DFT results

We ran HSE06 on ArAs2 (space group P-3m1) and found that its computed band gap is 2.26 eV.
When AcSCl (space group F-43m, #216) is calculated with r2SCAN, the density is 5.56 g/cm³, the energy above competing phases is 18 meV/atom and the cohesive energy is 5.27 eV/atom.
When PdSe2 (space group Pnnm, #58) is calculated with anisotropic Eliashberg theory in PBEsol, the superconducting temperature by anisotropic Eliashberg theory is 5.1 K.
We ran r²SCAN+rVV10 on Tl2ZrF6 (space group Fm-3m, #225) and found that its density is 6.37 g/cm³ and its cohesive energy is 4.87 eV/atom.
When a (11-20)-oriented LiMnS2 surface (space group R-3m, #166) (film 3.5 angstroms in thickness) is calculated with PBE (remark: not the ground state), the net magnetic moment is 1.00 μB per atom.
When Cs2NaBi (space group F-43m, #216) is calculated with r²SCAN+rVV10, the volume is 41.5 Å³ per atom.
We ran WC on sphalerite-type CdTe and found that its computed smallest direct gap is 0.615 eV. In experiments on it, the band gap is 1.5 eV (sphalerite, at Γ).
When Pb2(BO3)Br (space group P321) is calculated with HSE06, the computed band gap is 4.26 eV. When Pb2(BO3)Br (P321) is measured, the band gap is 3.33 eV (UV absorption edge).
When Heusler TiPd2Sn (space group Fm-3m, #225) is calculated with r²SCAN+rVV10 (remark: doubtful: it includes the strain energy of another functional's geometry), the formation energy is -0.64 eV per atom.
We ran PBEsol on WMoIrPt (space group Pmm2) (remark: without LO-TO splitting) and found that its highest zone-center phonon frequency is 212 cm⁻¹.
When graphite (C) (space group P63/mmc) is calculated with rev-vdW-DF2, the lattice constant a is 2.465 Å, the lattice constant c is 6.603 Å, the density is 2.296 g/cm³, the mean distance to the nearest neighbour is 1.423 Å, the shortest distance from C to its first shell of neighbours is 1.423 Å and the longest distance from C to its first shell of neighbours is 1.423 Å. When it is measured, a = 2.461, c = 6.709 Å (hexagonal graphite, 293 K, average of several determinations, X-ray diffraction) and the density is 2300 kg/m³ (graphite, 293 K).
We ran MS2 on zinc-blende CdSe (space group F-43m, #216) and found that its computed smallest direct gap is 0.918 eV. In experiments on it, the band gap is 1.67 eV (zincblende).
We ran PW91 on NiCoB2 (space group P21/m, #11) and found that its density of states within about 0.2 eV of the Fermi level is 0.492 states/eV per atom.
We ran BSE on r²SCAN on Be(CN)2 (space group P42nm, #102) and found that its linear dichroism of the Be K edge is 2.6 Mb and its depth of the Be K edge's first peak under the conduction band by the Bethe-Salpeter equation is 2.8 eV.
When CeCo2Ge2 (space group I4/mmm, #139) is calculated with PBE, the density is 8.08 g/cm³, the energy above competing phases is -48 meV/atom, the cohesive energy is 4.95 eV/atom and the states at Fermi level is 1.19 per eV per atom.
When Cs4MoO5 (space group I4, #79) is calculated with HSE06, the computed band gap is 4.36 eV.